We ran r2SCAN+rVV10 with HSE06 band edges on a PbO (100) (Pbcm)/Ba₂MgWO₆ (111) (Fm-3m) junction and found that its valence offset (film less substrate) is 0.456 eV and its conduction offset (film less substrate) is -0.933 eV.
We ran r2SCAN+rVV10 shifted to the HSE06 gap on In3Te3I (space group Pnma) and found that its refractive index at 589 nm (along a) is 3.46, its refractive index at 589 nm (along b) is 3.24 and its refractive index at 589 nm (along c) is 3.44.
We ran r2SCAN on BaTaO₂N (space group P4/mmm) and found that its mean electron effective mass is 0.45 electron masses.
We ran HSE06+SOC on ordered Sc₂Se₂.₅S₀.₅ (space group C2/m) and found that its undoped Seebeck coefficient (third, 300 K) is 839 μV/K, its undoped Seebeck coefficient (third, 600 K) is 535 μV/K and its undoped Seebeck coefficient (third, 900 K) is 429 μV/K.
When a-Ta₀.₅₂Zn₀.₁₉Ti₀.₁₇Ge₀.₁₂O₂.₀₇ is calculated with r2SCAN with HSE06's shift (remark: a learned potential made the glass), the theoretical Tauc gap is 4.50 eV and the refractive index at 633 nm is 2.086.
We ran HSE06 on the Ti-H pair (Ti(Hf)–Hᵢ) in o-HfO₂ (space group Pca2₁) and found that its transition level above valence band (+2/+1) is 0.48 eV, its transition level below conduction band (+2/+1) is 5.60 eV, its transition level above valence band (+1/0) is 3.39 eV, its transition level below conduction band (+1/0) is 2.70 eV, its transition level above valence band (0/-2) is 4.33 eV and its transition level below conduction band (0/-2) is 1.76 eV.
We ran BEEF-vdW on intermetallic Sc₃Pd₇(100) surface (space group C2/m) (7.0 Å thick film) (remark: doubtful) and found that its density of states within about 0.2 eV of the Fermi level is 0.484 states/eV per atom.
When BaGa4O7 (space group P63/m) is calculated with r2SCAN, the mean on site force constant (Ba) is 98 N/m, the mean on site force constant (Ga) is 326 N/m and the mean on site force constant (O) is 231 N/m.
When intermetallic CaY₂Mg (space group P4/mmm) is calculated with r2SCAN, the theoretical band gap is 0.0 eV.
When the cadmium phosphide CdP₄ (space group P2₁/c) (at the r2SCAN geometry) is calculated with HISS, the theoretical band gap is 1.3 eV. Measurements on it find a band gap of 0.91 eV.
We ran r2SCAN on alpha-Bi₂B₈O₁₅ and found that its formation energy is -2.3 eV per atom.
We ran r2SCAN on intermetallic EuCu (space group Pm-3m) and found that its site moments (Eu) is 6.87 μB and its site moments (Cu) is 0.08 μB.
We ran HSE06+SOC on AgCdInS3 (space group Cm) and found that its undoped Seebeck coefficient (best conducting, 900 K) is -152 μV/K, its undoped Seebeck coefficient (second, 900 K) is -595 μV/K and its undoped Seebeck coefficient (third, 900 K) is -742 μV/K.
We ran r2SCAN on Sr₂CdSeO₆ (space group Fm-3m) and found that its Poisson's ratio (Hill average) is 0.302, its longitudinal speed of sound in a polycrystal is 6.136 km/s, its transverse speed of sound in a polycrystal is 3.268 km/s and its elastic Debye temperature is 464.2 K.
We ran HSE06 on Ru(Se₂O₅)(SeO₄) (space group Cc) and found that its theoretical band gap is 2.1 eV.
When LiAlGe (100) (F-43m)/BiOF (001) (P4/nmm) is calculated with r2SCAN+rVV10, the work of separation is 0.90 J/m² and the shortest distance across is 1.83 Å.
We ran r2SCAN on intermetallic Nb₄Mo₃Fe (space group Pmmm) and found that its shear modulus is 78.7 GPa, its Young's modulus is 209 GPa, its Poisson ratio is 0.33, its density is 9.14 g/cm³, its hydrostatic bulk modulus is 203 GPa and its universal anisotropy index is 0.51.
When intermetallic BaCaGa (space group P-1) is calculated with PBEsol, the density of states within about 0.4 eV of the Fermi level is 0.763 states/eV per atom.
When holes in β-GeSe2 (space group P21/c) is calculated with HSE06, the highest power factor over relaxation time (300 K) is 7.4 ×10¹⁰ W/(m K² s), the highest power factor over relaxation time (600 K) is 9.9 ×10¹⁰ W/(m K² s) and the highest power factor over relaxation time (900 K) is 10 ×10¹⁰ W/(m K² s).
When the (100) surface of magnesium zinc scandium sulfide Mg₁₁Zn₄ScS₁₆ (space group I4/mmm) is calculated with r2SCAN, the surface energy is 0.5 J/m².
When Ca₂MgSbO₆ (space group P2₁/c) is calculated with r2SCAN, the bulk modulus is 133 GPa.
When the rubidium sodium gold bromide RbNaAuBr₄ (space group Pmmm) is calculated with PBEsol, the formation energy is -1.1 eV per atom.
When CsAsCl₄ (space group P2₁) is calculated with r2SCAN+rVV10, the net magnetic moment is 0.0 μB per atom.
We ran PET-MAD-S 1.6 (machine-learned potential) on the sodium gallium telluride NaGaTe₂ (space group I4/mcm) and found that its shear modulus (Hill average) is 10.95 GPa, its Young's modulus (Hill average) is 28.72 GPa, its elastic constant C11 is 32.67 GPa, its elastic constant C12 is 27.16 GPa, its elastic constant C13 is 9.89 GPa and its elastic constant C33 is 73.39 GPa.
We ran r2SCAN with HSE06 band edges on the interface between NbIr and α-Ga₂O₃ (11-20) (remark: this method failed its lab check) and found that its electron barrier is 0.92 eV and its hole barrier is 3.70 eV.
When intermetallic MgHfPt₄Ga₂ (space group Amm2) is calculated with optPBE-vdW (remark: doubtful: it includes the strain energy of another functional's geometry), the formation energy is -0.8 eV per atom.
We ran r2SCAN on SrRhF6 (space group P-1) (at 300 K) and found that its isochoric heat capacity is 2.73 MJ/(m³ K).
When intermetallic WPd₂ (space group Immm) is calculated with r2SCAN+rVV10, the density of states within about 0.2 eV of the Fermi level is 0.540 states/eV per atom and the mean Fermi velocity is 5.229 10⁵ m/s.
When In₄S₄TeSe (space group Imm2) is calculated with r2SCAN, the formation energy is -0.7 eV per atom.
We ran r2SCAN on the lead copper plutonium oxide Pb₂CuPuO₈ (space group C2/m) and found that its formation energy is -1.4 eV per atom.
When amorphous Fe₀.₇₄P₀.₂₁Ga₀.₀₅ alloy is calculated with r2SCAN (remark: a learned potential made the glass; this method failed its lab check), the vibrational thermal conductivity at 300 K is 0.82 W/(m K).
We ran r2SCAN on Ca2Cu5Co4AuGe4O24 (space group P222) and found that its shear modulus is 125 GPa and its Young's modulus is 316 GPa.